According to r2SCAN+rVV10, NbI3 (niobium triiodide) [C2/m] has a C11 of 24.5 GPa, a C12 of 6.0 GPa, a C13 of 6.4 GPa, a C22 of 24.6 GPa, a C23 of 6.3 GPa and a C33 of 40.9 GPa.

At the r²SCAN level, MnP2 (manganese diphosphide) [Pnnm] shows a C44 of 58.1 GPa, a C55 of 173 GPa and a C66 of 141 GPa.

At the r²SCAN level, MnRh4 [I4/m] (remark: metallic, and in good metals electrons carry most of the heat) shows an electronic contribution to the thermal conductivity (WF law, PBEsol, 300 K) of 31 W/(m·K), a Pugh's ductility index (B/G) of 1.85, a longitudinal acoustic velocity of 5.91 km/s, a shear wave velocity of 3.31 km/s, a Debye-averaged speed of sound of 3.68 km/s, a characteristic Debye temperature Θ of 458 K and a theoretical minimum κL of 1.2 W/(m·K).

According to HSE, a F–Mg defect pair (F_N–Mg_Ga) in GaN (gallium nitride) has a metastable (0/-) level relative to the valence band maximum of 2.83 eV and a metastable (0/-) level's depth below the conduction band minimum of 0.36 eV.

At the r²SCAN level, Zr2NiRu [P4/mmm] shows a shear modulus μ of 63.7 GPa, a modulus of elasticity of 169 GPa, a Poisson's ratio of 0.33, a density ρ of 8.41 g/cm3, an incompressibility K of 162 GPa and a universal anisotropy of 0.12.

At the r2SCAN+rVV10 level, HgGaSeCl [P3m1] shows a mh* (ab plane) of 0.59 m_e and a m*h,∥c of 1.4 m_e.

At the r2SCAN+U level, Mn2CrF6 [P42/mnm] (remark: has imaginary modes) shows a maximum imaginary frequency in the phonon spectrum (given as negative) of -114 cm⁻¹, an upper limit of the phonon spectrum of 518 cm⁻¹ and a highest zone-center longitudinal optical phonon frequency of 516 cm⁻¹.

At the r2SCAN shifted to the HSE06 gap level, ZnCr2O7 (zinc dichromate) [P21] shows a n(0) of 2.01, a high-frequency dielectric constant of 4.02, a n at 589 nm of 2.10, a static electronic birefringence of 0.025, a Δn(589 nm) of 0.020 and a νd of 14.

According to r2SCAN with HSE06 band edges, Al vacancy in LaAlO3 [Cmcm] (site 4c at 0 0.41 0.25) has a luminescence band width at 300 K for capture of an electron by the defect with charge -2 of 0.71 eV.

At the HSE level, Fe incorporated on the Ti sublattice in Ba4Ti3O10 [Fmm2] (Wyckoff site 8c, atomic coordinates 0, 0.14, 0.49) shows a (+/0) level relative to the valence band maximum of 0.68 eV, a (+/0) level's depth below the conduction band minimum of 3.16 eV, a (0/-) level relative to the valence band maximum of 0.89 eV, a (0/-) level's depth below the conduction band minimum of 2.95 eV, a (-/2-) level relative to the valence band maximum of 2.88 eV and a (-/2-) level's depth below the conduction band minimum of 0.96 eV.

According to r²SCAN, Au8GeSb2 [C2/m] has a maximum ρλ over the transport axes of 21.0 ×10⁻¹⁶ Ω m².

At the DD-RSH-CAM with spin-orbit coupling level, argutite (germanium dioxide) shows a computed electronic band gap of 5.13 eV. In the lab, GeO2 (P42/mnm) shows a band gap of 4.68 eV (rutile, 10 K, optical absorption).

According to HSE, LiSmCu2P2 [P-3m1] has an a-axis electrical conductivity per relaxation time σ/τ of the undoped material at 300 K of 54 ×10¹⁸ per Ω m s, an a-axis electrical conductivity per relaxation time σ/τ of the undoped material at 600 K of 56 ×10¹⁸ per Ω m s, an a-axis electrical conductivity per relaxation time σ/τ of the undoped material at 900 K of 60 ×10¹⁸ per Ω m s, an undoped electrical conductivity over relaxation time along the c axis at 300 K of 69 ×10¹⁸ per Ω m s, an undoped electrical conductivity over relaxation time along the c axis at 600 K of 71 ×10¹⁸ per Ω m s and an undoped electrical conductivity over relaxation time along the c axis at 900 K of 74 ×10¹⁸ per Ω m s.

At the r2SCAN+rVV10 level, SrNbO3 [Pnma] shows an atomic volume of 13.0 Å³ per atom. Experimentally, SrNbO3 (Pnma) has a volume of 13.07 Å³/atom (diffraction).

At the r²SCAN level, NaAgSe [Pnma] shows an energy above the convex hull of 0.0 meV per atom, a cohesive energy of the solid of 2.91 eV per atom and a density ρ of 5.45 g/cm3.

According to r2SCAN+U, MgCoCr4O8 [I-4m2] has a one-dimensional rms displacement of Mg atoms at 298 K of 0.069 Å, a one-dimensional rms displacement of Co atoms at 298 K of 0.067 Å, a one-dimensional rms displacement of Cr atoms at 298 K of 0.057 Å and a one-dimensional rms displacement of O atoms at 298 K of 0.067 Å.

According to r²SCAN, YCu5Al7 [Imm2] has a mean imaginary dielectric constant ε₂ due to interband transitions at wavelengths of 800 to 2500 nm of 39.

At the r2SCAN+rVV10 level, RaAtF [P4/nmm] shows a Vzz at the Ra nucleus of 16.3 ×10²¹ V/m², a radium electric field gradient (EFG) asymmetry parameter of 0.00, a Vzz at the At nucleus of 2.35 ×10²¹ V/m², an astatine electric field gradient (EFG) asymmetry parameter of 0.00, a Vzz at the F nucleus of -1.09 ×10²¹ V/m² and a fluorine electric field gradient (EFG) asymmetry parameter of 0.00.

According to r²SCAN, La3Tl5 [Cmcm] has a volume-specific absorption cross-section σ_abs/V of a small sphere in H₂O (400–700 nm) of 17 μm²/μm³ and a volume-specific absorption cross-section σ_abs/V of a small sphere in H₂O (700–1350 nm) of 4.8 μm²/μm³.

At the r2SCAN with HSE06 band edges level, F incorporated on the O sublattice in cubic hafnium tungstate (4a position with (x, y, z) = (0.48, 0.48, 0.48)) (remark: further charges may be stable) shows a zero-phonon line (ZPL) for hole capture at q = 0 of 4.06 eV, a relaxation energy for hole capture in charge state 0 of 0.78 eV, a mean phonon energy Eph for capture of a hole by the 0 charge state of 102 meV, a lower bound on the HR factor for hole capture at charge 0 of 7.7, a crossing-point barrier for nonradiative multiphonon hole capture by the center in charge state 0 of 3.44 eV and a peak emission energy Eem for hole capture at charge 0 (if radiative) of 3.28 eV.

According to r²SCAN, Rb2Na4Co2O5 [P42/mnm] has a Néel transition temperature of 16 K, a TMF of 351 K, a Curie–Weiss θ of -357 K and a spin wave (SW) bandwidth WSW of 25 meV.

According to HSE06 + SOC, negative charge carriers (e⁻) in fergusonite lanthanum niobate has a Seebeck coefficient at 600 K and a carrier concentration of 1e+18 cm⁻³ of -718 uV/K, a Seebeck coefficient at 600 K and a carrier concentration of 1e+19 cm⁻³ of -520 uV/K, a Seebeck coefficient at 600 K and a carrier concentration of 1e+20 cm⁻³ of -327 uV/K and a Seebeck coefficient at 600 K and a carrier concentration of 1e+21 cm⁻³ of -157 uV/K.

According to PBEsol-1/2, CsLu7Se11 [Cmce] (on the r2SCAN+rVV10 structure) has a computed electronic band gap of 2.74 eV.

At the r²SCAN level, Ni2TiSn [P63/mmc] shows a mean imaginary dielectric constant ε₂ due to interband transitions at wavelengths of 800 to 2500 nm of 25.